Q: What does r²SCAN give for La2IrPdP2 (P-6m2)?
A: The atomic volume is 21.0 Å^3/atom.

Task: estimate the MS-PBEl result for alumina (P63/mmc).
Answer: atomic volume 9.2 Å^3/atom
Experimentally, Al2O3 (R-3c) has a volume of 8.50 Å³/atom (diffraction).

Task: estimate the HSE result for CaSn2Sb (P4/mmm) ((001) plane strained biaxially by -3%).
Answer: atomic volume 26.4 Å^3/atom

Task: estimate the r²SCAN result for CrSiAsO (P4/nmm).
Answer: atomic volume 17.9 Å^3/atom

Task: estimate the GGA-PBEsol result for Y3Ru2Cd (P4/mmm).
Answer: atomic volume 21.0 Å^3/atom

Q: What does r²SCAN give for GdYO2Cl2 (P4mm)?
A: The atomic volume is 17.2 Å^3/atom.

Q: What does r²SCAN give for selenium (Pm-3m)?
A: The atomic volume is 22.2 Å^3/atom.
When Se (P21/c) is measured, the volume is 29.25 Å³/atom (150 K, diffraction).

Q: What does r²SCAN+rVV10 give for Y4AuBiSe2 (P2/m)?
A: The atomic volume is 26.1 Å^3/atom.